Measurements on LiFeSi2O6 (C2/c) find a volume of 10.42 Å³/atom (diffraction).
Task: estimate the GGA-PBE result for LiFeSi2O6 pyroxene (space group C2/c).
Answer: volume 11.0 Å³/atom